{"compound": "Hf₃Zr₂N₄", "space_group": "#12", "method": "MACE-MPA-0 (machine-learned potential)", "incompressibility [GPa]": 209}
{"compound": "rock salt strontium telluride", "method": "rev-vdW-DF2", "incompressibility [GPa]": 35, "observed": "bulk modulus = 39.5 GPa (powder)"}
{"compound": "V5ReH3", "space_group": "Cm", "method": "DFT-r2SCAN", "incompressibility [GPa]": 226}
{"compound": "TiPd₆Al", "space_group": "#123", "method": "DFT-r2SCAN", "incompressibility [GPa]": 189}
{"compound": "AuGaAl", "space_group": "#129", "method": "DFT-r2SCAN", "incompressibility [GPa]": 101}
{"compound": "LiGaC", "space_group": "#194", "method": "DFT-PBEsol", "incompressibility [GPa]": 79}
{"compound": "Fe₂RhO₆", "space_group": "#136", "method": "r²SCAN+U", "incompressibility [GPa]": 202}
{"compound": "Sr3Mg2", "space_group": "P4/mmm", "method": "PET-OMAD-S (machine-learned potential)", "incompressibility [GPa]": 17}